Calculated properties

Crystal & Theory & Lattice parameter along the a axis [angstrom] & lab value \\
\hline
cubic perovskite RbCoF$_{3}$ & vdW-DF2 & 4.223 & a = 4.141 Å \\